1. In$_{4}$Pd$_{3}$ (C2/m, #12): LDA density of states within about 0.2 eV of the Fermi level 0.403 states/eV per atom
2. AuCo$_{4}$Zr (F$\bar{4}$3m, #216): r2SCAN site moments (Zr) -0.41 μB, site moments (Co) 1.83 μB
3. MnPdPtZn (I$\bar{4}$m2, #119): r2SCAN nearest neighbours (Mn–Pd) 2.68 Å, nearest neighbours (Mn–Pt) 2.68 Å, nearest neighbours (Pd–Zn) 2.68 Å
4. ScSiTe$_{3}$ (P$\bar{3}$1m, #162), N at the Te position, in the growth limit that most favours this defect: r²SCAN+rVV10 with HSE06 band edges formation energy with Fermi level in mid gap 2.43 eV
5. InMg$_{2}$ (P$\bar{6}$2m, #189): r2SCAN root mean square Fermi speed 0.99 ×10⁶ m/s, states of both spins at Fermi level 0.33 per eV per atom, electron phonon coupling lambda 0.41, transport electron phonon coupling 0.42, phonon energy below which half of the transport coupling lies 8.6 meV, phonon energy below which half of the resistivity at 77 K lies 7.5 meV
6. Mg$_{2}$O$_{6}$TeZn (R3, #146): r2SCAN computed non-polar reference's band gap 2.93 eV
7. Cr3C2 (Cmcm): HSE06 volume 9 Å³ per atom; vs lab value: Cr3C2 (Pnma): volume = 8.98 Å³/atom (diffraction)
8. MgSnTa (P4/nmm, #129): r2SCAN plasma frequency 4.02 eV, rms Fermi velocity 5.94 ×10⁵ m/s, resistivity times mean free path 19.2 ×10⁻¹⁶ Ω m², lowest plasma frequency 1.93 eV, highest plasma frequency 4.73 eV, resistivity times mean free path along best axis 14.2 ×10⁻¹⁶ Ω m²